First-principles data

- BaYAuTe2Se [No. 63]: r²SCAN+rVV10 V/N 29.6 A^3/atom
- Cu2RhGa [No. 123]: r2SCAN elastic tensor component C11 252 GPa, elastic tensor component C12 177 GPa, elastic tensor component C13 134 GPa, elastic tensor component C33 254 GPa, elastic tensor component C44 96.0 GPa, elastic tensor component C66 119 GPa
- CdZn4O5 [I-4m2], neutral O vacancy: r2SCAN vacancy-induced Δμ_tot 0.00 μB
- Sr2Pd6SiSb [C2/m]: r2SCAN average interband dielectric loss factor ε″ over the 800–2500 nm band 25
- Sc2Cu2In [No. 136]: r2SCAN Drude plasma energy ħΩ_p 3.15 eV, √⟨v_F²⟩ 3.01 ×10⁵ m/s, ρ_0λ product 16.2 ×10⁻¹⁶ Ω m², plasma frequency along the direction where it is lowest 2.53 eV, ω_p,max 4.12 eV, ρ × λ (best axis) 9.78 ×10⁻¹⁶ Ω m²
- SrCaAlTaO6 [No. 216]: PBEsol average ε_∞ 4.404, static refractive index n(0) averaged over directions 2.098, Δn (n_e − n_o) 0.000
- MgSnN2 [No. 33], N interstitial, equilibrated with the crystal's decomposition phases: r²SCAN with HSE06 band edges (remark: further charges may be stable) defect formation energy with E_F halfway between the VBM and CBM 3.17 eV
- CuRuTeO6 [No. 15]: r²SCAN+U energy above the hull (EAH) 76 meV atom⁻¹, crystal density 6.35 g/cc, heat of formation with spin-orbit effects included -1.031 eV atom⁻¹
- ScCo2B4 [No. 71]: r2SCAN abs(C_Q) for Co 48.5 MHz, highest NQR transition frequency for Co 10.4 MHz
- thallium on SiGe(001): r²SCAN with HSE06 band edges n-SBH 0.847 eV, p-SBH 0.187 eV
- Fr2Sn(NH2)6 [No. 147]: r2SCAN occupation n_5s per Sn atom 0.9, occupied Sn 5s band center relative to the valence band maximum -7.22 eV, occupation n_5p per Sn atom 1.3, occupied Sn 5p band center relative to the valence band maximum -3.47 eV, occupation n_2p per N atom 4.4, occupied N 2p band center relative to the valence band maximum -3.04 eV
- beta-LaSc3(BO3)4: r2SCAN V/N 11.1 A^3/atom [experiment: LaSc3(BO3)4 (Cc): volume 11.10 Å³/atom (diffraction)]